DFT results

At the r2SCAN+rVV10 level, EuYO2(OH)2 (P21/m) shows a density ρ of 5.64 g/cc, an energy relative to competing phases of 2 meV atom⁻¹ and a cohesive energy of 5.54 eV atom⁻¹. At the r2SCAN+rVV10 level, cubic PbRbBr3 shows a density ρ of 4.37 g/cc, an energy relative to competing phases of 85 meV atom⁻¹ and a cohesive energy of 3.05 eV atom⁻¹. According to GGA-PBEsol, NbOs intermetallic (P4/mmm) has a density ρ of 14.92 g/cc and a D(EF) of 1.04 per eV per atom. At the r2SCAN+rVV10 level, La4O5Se2 (C2/m) shows a density ρ of 6.24 g/cc, an energy relative to competing phases of 157 meV atom⁻¹ and a cohesive energy of 6.46 eV atom⁻¹. At the r²SCAN level, the rubidium silver vanadium selenide Rb2AgVSe4 (Fddd) shows a density ρ of 4.26 g/cc and a cohesive energy of 3.42 eV atom⁻¹. According to r²SCAN, the iron nickel germanide FeNiGe (Cmcm) has a density ρ of 8.32 g/cc, an energy relative to competing phases of 150 meV atom⁻¹, a cohesive energy of 4.43 eV atom⁻¹ and a D(EF) of 0.47 per eV per atom. At the r²SCAN level, the magnesium titanium niobium nitride Mg3Ti4Nb2N9 (I4_1/a) shows a density ρ of 5.39 g/cc, an energy relative to competing phases of 54 meV atom⁻¹, a cohesive energy of 5.98 eV atom⁻¹ and a D(EF) of 0.31 per eV per atom. At the r2SCAN+rVV10 level, the calcium gold oxide CaAu2O4 (I4_1/a) shows a density ρ of 9.24 g/cc, an energy relative to competing phases of -219 meV atom⁻¹ and a cohesive energy of 4.31 eV atom⁻¹. According to r²SCAN, AlRbGeO4 (Pna2_1) has a density ρ of 3.65 g/cc, an energy relative to competing phases of -24 meV atom⁻¹ and a cohesive energy of 5.27 eV atom⁻¹. At the GGA-PBEsol level, Al3PSb2 (Imm2) shows a density ρ of 3.782 g/cc, a mean nearest-neighbour distance of 2.475 Å, a unit cell dimension a of 4.194 Å, a cell parameter along the b axis of 12.58 Å, a c-axis length of 5.917 Å and a mean distance between the aluminum site and the 4 closest atoms of 2.572 Å. According to r²SCAN, TaAlCN (P3m1) has a density ρ of 7.770 g/cc, a mean nearest-neighbour distance of 1.990 Å, a unit cell dimension a of 3.233 Å, a c-axis length of 5.522 Å and a mean distance between the tantalum site and the 4 closest atoms of 2.058 Å. At the r²SCAN level, the barium aluminum sulfide BaAl2S4 (P4/nbm) shows a density ρ of 2.94 g/cc, an energy relative to competing phases of -39 meV atom⁻¹ and a cohesive energy of 4.74 eV atom⁻¹. As measured, MnI2 (CdI2 type, P-3m1) has a density of 5.01 g/cm³ (from X-ray lattice parameters, X-ray diffraction). According to r2SCAN+U+rVV10, the manganese iodide MnI2 (Pbcn) has a density ρ of 5.15 g/cc and an energy relative to competing phases of 63 meV atom⁻¹. At the r2SCAN+U level, the cesium iron fluoride CsFeF5 (P4/mmm) shows a density ρ of 3.59 g/cc. At the r²SCAN level, RbKSi2H6 (R-3m) shows a density ρ of 1.59 g/cc, an energy relative to competing phases of 26 meV atom⁻¹ and a cohesive energy of 2.66 eV atom⁻¹. In the lab, AlP (F-43m) shows a cohesive energy of 193 kcal/mol. In the lab, AlP (cubic, F-43m) shows a density of 2.4 g/cm³ (300 K). According to r²SCAN, wurtzite AlP (P63mc) has a density ρ of 2.34 g/cc, an energy relative to competing phases of 5 meV atom⁻¹ and a cohesive energy of 4.23 eV atom⁻¹. At the r²SCAN level, CaBe2B2O6 (P-1) shows a density ρ of 2.80 g/cc, an energy relative to competing phases of 43 meV atom⁻¹ and a cohesive energy of 6.46 eV atom⁻¹. At the r2SCAN+rVV10 level, MgRbBO3 (P2_13) shows a density ρ of 3.41 g/cc, an energy relative to competing phases of 2 meV atom⁻¹ and a cohesive energy of 5.57 eV atom⁻¹. At the optB86b-vdW level, AlGaSeS2 (R-3m) shows a density ρ of 3.74 g/cc and an energy relative to competing phases of 41 meV atom⁻¹. According to r²SCAN, the lithium calcium rhodium nitride Li3Ca4RhN4 (Cmmm) has a density ρ of 3.02 g/cc, an energy relative to competing phases of 7 meV atom⁻¹, a cohesive energy of 3.89 eV atom⁻¹ and a D(EF) of 0.09 per eV per atom. According to r2SCAN+U, rhombohedral MnNiLa2O6 (R-3) has a density ρ of 6.95 g/cc. Experiment gives PdAsSe (P213) a = 6.092 Å. Experiment gives PdAsSe (kalungaite, Pa-3) a density of 7.59 g/cm³ (calculated from X-ray cell, natural mineral). According to GGA-PBEsol, PdAsSe (P2_13) has a density ρ of 7.693 g/cc, a mean nearest-neighbour distance of 2.473 Å, a unit cell dimension a of 6.080 Å and a mean distance between the palladium site and the 6 closest atoms of 2.538 Å. According to r²SCAN, the calcium scandium rhodium silicide CaScRh3Si (R-3m) has a density ρ of 7.14 g/cc, an energy relative to competing phases of 47 meV atom⁻¹, a cohesive energy of 5.37 eV atom⁻¹ and a D(EF) of 0.51 per eV per atom. According to GGA-PBE, the lanthanum hafnium oxide La2HfO5 (P2_1/m) has a density ρ of 6.73 g/cc, an energy relative to competing phases of 25 meV atom⁻¹ and a cohesive energy of 7.28 eV atom⁻¹.